Calculations on Hf2KLaO6 (Pmm2) with PBEsol yield an electron band mass of 0.63 m_e.

With MACE-MPA-0+D3(BJ) (machine-learned potential), we obtain for LiO3Br (R3m) a Voigt–Reuss–Hill shear modulus of 8.00 GPa, a modulus of elasticity (Hill average) of 21.51 GPa, a c11 of 56.32 GPa, a c12 of 32.36 GPa, a c13 of 2.64 GPa and a c33 of 35.85 GPa.

With r2SCAN, we obtain for the (100) surface of FeB-type HfSi (Pnma) (13.7 Å film) a ⟨dNN⟩ of 2.553 Å, a slab thickness between the outermost nuclei of 12.07 Å and a shortest interatomic distance d_min of 2.422 Å.

With HSE06, we obtain for Ca3OSi (R-3m) an average volume per atom of 21.1 Å³/atom. In the lab, Ca3OSi (Pnma) shows a volume of 20.98 Å³/atom (diffraction).

Calculations on calcium carbide (CaC2) (I4/mmm) (at 15 gigapascals) with SCAN yield an electron band mass of 0.39 m_e.

Calculations on bismuth chloride (BiCl3) (P63) with r2SCAN+rVV10 yield a formation energy of -1.21 eV per atom. Experiment gives BiCl3 (phase not stated) a formation enthalpy of -379.1 kJ/mol (298 K).

Calculations on B2Ru3Tm (P6/mmm) with r2SCAN yield an αV/3 at 300 K (r2SCAN, full QHA) of 10.6 ppm/°C and a proportion of the positive part of the thermal expansion coefficient α at 300 K cancelled by phonons with Grüneisen parameter γ < 0, from the r2SCAN functional of 0.0 %.

With r2SCAN, we obtain for MgTi2Tl (P4/mmm) a crystallographic density Dx of 7.01 g/cc, an E_coh per atom of 3.33 eV per atom and a N(EF) of 0.30 per eV per atom.

With PBEsol, we obtain for CdPbSe2 (P-4m2) a lowest zone-center optical phonon frequency (negative if imaginary) of 30.70 cm^-1.

Calculations on GaInS3 (P3m1) with r2SCAN+rVV10 yield an average volume per atom of 22.0 Å³/atom.

With r2SCAN+rVV10, we obtain for SbSeSm (P4/nmm) (remark: 4f moments left out) a magnetic moment of 0.00 μ_B/atom.

With r2SCAN, we obtain for CsK4O3Rb (I4mm) a magnetic moment of 0.00 μ_B/atom.

With r2SCAN+rVV10, we obtain for C4FTa3Ti2 (P-3m1) a crystallographic density Dx of 10.38 g/cc, a formation energy with respect to competing phases of 10 meV/atom, an E_coh per atom of 7.90 eV per atom and a N(EF) of 0.27 per eV per atom.

Calculations on PuCl4 (I41/amd) with r2SCAN+rVV10 yield an average volume per atom of 25.6 Å³/atom.

Calculations on MgRbSb (P4/nmm) (temperature: 300) with PET-MAD, anharmonic (SCPH), static frequency at 300 K, on a structure that the potential relaxed and DFT didn't yield a lowest static optical phonon frequency at Γ (SCPH, ML potential, 300 K) of 62 cm^-1.

With HSE06, we obtain for BaI2 (P4/nmm) a formation energy of -1.97 eV per atom. Experiment gives BaI2 (PbCl2 type, Pnma) a formation enthalpy of -144 kcal/mol (298 K).

With r2SCAN, we obtain for Ba8NiY (P-3m1) a crystallographic density Dx of 3.79 g/cc, an E_coh per atom of 2.52 eV per atom and a N(EF) of 0.85 per eV per atom.

Calculations on vanadium(III) chloride (VCl3) (C2/c) with r2SCAN+U yield a maximum on-site magnetic moment of 1.69 μB, a volume magnetization μ0M of 0.00 T and a min(E_non-FM) − EFM of -57 meV per magnetic atom.

Calculations on N2TaW (P3m1) with r2SCAN+rVV10+SOC yield a formation energy of -0.49 eV per atom.

Calculations on B2 CoGa (Pm-3m) with PBE yield a DOS within ~0.2 eV of EF of 0.635 states/eV per atom and a mean magnitude of the group velocity on the Fermi surface of 2.693 10⁵ m/s.

With r2SCAN, we obtain for CHfN2Ta2 (P3m1) (at the lattice parameters of HfZr2CN2) a DOS within ~0.2 eV of EF of 0.412 states/eV per atom.

Calculations on Li3Mn3Ni2O8 (R-3) with r2SCAN+rVV10 yield a maximum on-site magnetic moment of 3.25 μB, a volume magnetization μ0M of 0.33 T and a min(E_non-FM) − EFM of -93.9 meV per magnetic atom.

Calculations on C (Fd-3m) with PBE yield a theoretical Eg^dir of 5.584 eV. In experiments on C (Fd-3m), the smallest direct gap is 7.02 eV (diamond, single crystal, 295 K, type IIb, optical).

With r2SCAN, we obtain for G-phase Mn6Ni16Si7 an average volume per atom of 11.6 Å³/atom. As measured, it has a volume of 11.96 Å³/atom (diffraction).